Simulation summary

crystal  symmetry  case  observed  theory  remark  result
orthorhombic Rh5CrTi2  Pbam, No. 55  -  -  r²SCAN with spin–orbit coupling  -  MAE/V 0.11 MJ/m³; hardness parameter κ 1.30; theoretical (BH)_max 16 kJ/m³; total spin magnetisation (μ₀M_spin) 0.29 T
tetragonal SnGa3Ag12  P4/mmm, No. 123  -  -  r²SCAN  -  Bader volume averaged over Ag sites 17.6 Å3; Bader volume averaged over Ga sites 15.8 Å3; Bader volume averaged over Sn sites 20.3 Å3
cubic NiCoV6  Pm-3, No. 200  -  -  r²SCAN  -  rigidity modulus 110 GPa; modulus of elasticity in tension 283 GPa
tetragonal In6Er11Ge4  I4/mmm, No. 139  -  -  r²SCAN  -  ΔHf -0.80 eV per atom
monoclinic Ge2Te3  C2/c, No. 15  -  -  HSEsol  -  cell volume per atom 33.6 Å³ per atom
Ca2NiSn2  C2/m  -  -  r²SCAN  -  computed Eg^SOC 0.00 eV
PdGeSe4  P2/m  -  -  rVV10  -  min. optical phonon freq. at Γ (imag. as negative) 80.14 cm-1
3C-SiC  F-43m  -  shear modulus = 168 GPa (β, ZnS type), Young's modulus = 390 GPa (β, zincblende, approximate), Poisson's ratio = 0.17 (β), C11 = 395 GPa, C12 = 142 GPa (zinc blende (3C, beta), quoted earlier experiment)  vdW-DF-cx  -  aggregate shear modulus 186 GPa; polycrystalline elastic modulus E 434 GPa; isotropic Poisson ratio ν 0.167; elastic modulus C11 385 GPa; elastic modulus C12 133 GPa; elastic modulus C13 133 GPa
tetragonal Ru5V4Zr(110) surface  P4/mmm, No. 123  8.4 Å film  -  r²SCAN  -  workfunction 4.57 eV
pyrite-type FeSe2  -  -  -  r²SCAN  -  mean atoms-in-molecules (AIM) charge on Fe 0.62 e; mean atoms-in-molecules (AIM) charge on Se -0.31 e
orthorhombic UFrSbO6  Imma, No. 74  -  -  r²SCAN shifted to the HSE06 gap  -  photon energy hν at the 1 per micron onset of direct absorption 4.06 eV; computed excess of the optical onset over the energy gap 0.76 eV; photon energy hν at the 10 per micron onset of direct absorption 4.26 eV; direct optical absorption coefficient α at λ = 589 nm 0.00 per μm; maximum theoretical PV efficiency for a 0.5-micrometer-thick absorber (direct absorption only) 0.1 %
orthorhombic Cd3HgSe4  Pmn21, No. 31  -  -  r²SCAN+rVV10 and r²SCAN  signs depend on the cell's orientation  piezoelectric constant e15 0.17 C m⁻²; piezoelectric constant e24 0.16 C m⁻²; piezoelectric constant e31 0.21 C m⁻²; piezoelectric constant e32 0.21 C m⁻²; piezoelectric constant e33 -0.33 C m⁻²